| Crystal | Space group | Theory | Remark | ΔEf [eV per atom] | experimental value |
|---|---|---|---|---|---|
| Sc3Zr3FeSb2 | P-62m | r2SCAN | - | -0.56 | - |
| Fe3RuPt12 | P4/mmm, no. 123 | r2SCAN | - | -0.22 | - |
| In3Te | Pnma, no. 62 | HSE06 | doubtful: it includes the strain energy of another functional's geometry | -0.13 | - |
| defect chalcopyrite CdGa2Te4 | I-4 | r²SCANh | - | -0.51 | - |
| CsRe(CN)3 | Fm-3m, no. 225 | r2SCAN | - | -0.21 | - |
| K2MgHgI6 | P1, no. 1 | r²SCAN+rVV10 | - | -1.10 | - |
| Co2TiSi | Fm-3m, no. 225 | revPBE+D3 | - | -0.81 | formation enthalpy = -245 kJ/mol (at 298 K, by direct synthesis calorimetry) |
| FeAuSi2 | P4/mmm | r2SCAN | - | -0.09 | - |
| MgNiIn4 | I4/mcm | r²SCAN+rVV10 | - | -0.12 | - |
| LaCo8Si5 | I4/mcm, no. 140 | r2SCAN | - | -0.41 | - |
| TlFePuO6 | C2/c | r²SCAN+U | - | -1.76 | - |
| Y4GaSnN | Cmcm, no. 63 | r2SCAN | - | -1.06 | - |